| Crystal | Space group | Theory | Remark | Result | lab value |
|---|---|---|---|---|---|
| KCrF4 | P-62m | r2SCAN meta-GGA | - | maximum local magnetic moment 2.32 Bohr magnetons; saturation magnetic polarisation J_s 0.00 T; min(E_non-FM) − E_FM -21 meV per magnetic atom | - |
| MnCuZnAl | F-43m | r2SCAN meta-GGA | - | maximum local magnetic moment 3.74 Bohr magnetons; saturation magnetic polarisation J_s 0.82 T; magnitude of the spin polarization at the Fermi level 30 %; min(E_non-FM) − E_FM 124.1 meV per magnetic atom | - |
| MnReO4 | Cm | r2SCAN meta-GGA | - | maximum local magnetic moment 3.97 Bohr magnetons; saturation magnetic polarisation J_s 0.00 T; min(E_non-FM) − E_FM -28 meV per magnetic atom | - |
| Np2O2Te | I4/mmm | DFT (PBE) | - | maximum local magnetic moment 3.23 Bohr magnetons; saturation magnetic polarisation J_s 0.95 T; magnitude of the spin polarization at the Fermi level 100 %; min(E_non-FM) − E_FM 52 meV per magnetic atom | - |
| Eu2HF3 | P-62m | r2SCAN meta-GGA | the magnetic order is undecided | maximum local magnetic moment 6.76 Bohr magnetons; saturation magnetic polarisation J_s 1.86 T; min(E_non-FM) − E_FM 1 meV per magnetic atom | - |
| Sr3NiRu2O9 | C2/c | r2SCAN meta-GGA | - | maximum local magnetic moment 1.56 Bohr magnetons; saturation magnetic polarisation J_s 0.00 T; min(E_non-FM) − E_FM -38 meV per magnetic atom | - |
| NaAg2F6 | C2/c | r2SCAN meta-GGA | - | maximum local magnetic moment 0.42 Bohr magnetons; saturation magnetic polarisation J_s 0.00 T; min(E_non-FM) − E_FM -8 meV per magnetic atom | - |
| LiFe2VS4 | Fmm2 | r2SCAN+rVV10 | - | maximum local magnetic moment 2.88 Bohr magnetons; saturation magnetic polarisation J_s 0.00 T; min(E_non-FM) − E_FM -48.1 meV per magnetic atom | - |
| Na3MnI2Cl3 | P2/m | r2SCAN+U | the magnetic order is undecided | maximum local magnetic moment 4.64 Bohr magnetons; saturation magnetic polarisation J_s 0.24 T; min(E_non-FM) − E_FM 0.0 meV per magnetic atom | - |
| CaLaNiO4 | P4/mmm | r2SCAN meta-GGA | the magnetic order is undecided | maximum local magnetic moment 1.18 Bohr magnetons; saturation magnetic polarisation J_s 0.14 T; magnitude of the spin polarization at the Fermi level 90 %; min(E_non-FM) − E_FM 0.0 meV per magnetic atom | - |
| hexagonal MnFeP | - | r2SCAN meta-GGA | - | maximum local magnetic moment 3.14 Bohr magnetons; saturation magnetic polarisation J_s 1.53 T; magnitude of the spin polarization at the Fermi level 18 %; min(E_non-FM) − E_FM 88 meV per magnetic atom | MnFeP (Pnma): ordered moment 2.6 μB (for Mn) |
| YbCuSn | P63mc | r2SCAN meta-GGA | - | maximum local magnetic moment 0.35 Bohr magnetons; saturation magnetic polarisation J_s 0.00 T; magnitude of the spin polarization at the Fermi level 0.0 %; min(E_non-FM) − E_FM -7 meV per magnetic atom | - |
| Sr3Mn4Si2As2 | I4/mmm | r2SCAN meta-GGA | - | maximum local magnetic moment 3.87 Bohr magnetons; saturation magnetic polarisation J_s 0.00 T; magnitude of the spin polarization at the Fermi level 0.0 %; min(E_non-FM) − E_FM -334 meV per magnetic atom | - |
| Ti2MnCo5B2 | P4/mbm | DFT (PBE) | - | maximum local magnetic moment 3.01 Bohr magnetons; saturation magnetic polarisation J_s 0.56 T; magnitude of the spin polarization at the Fermi level 4 %; min(E_non-FM) − E_FM 8 meV per magnetic atom | - |
| KMnVO4 | R-3 | r2SCAN+U | - | maximum local magnetic moment 4.16 Bohr magnetons; saturation magnetic polarisation J_s 0.00 T; min(E_non-FM) − E_FM -60 meV per magnetic atom | - |
| Na2LiGdBr6 | R3 | r2SCAN+rVV10 | the magnetic order is undecided | maximum local magnetic moment 6.97 Bohr magnetons; saturation magnetic polarisation J_s 0.28 T; min(E_non-FM) − E_FM 0.0 meV per magnetic atom | - |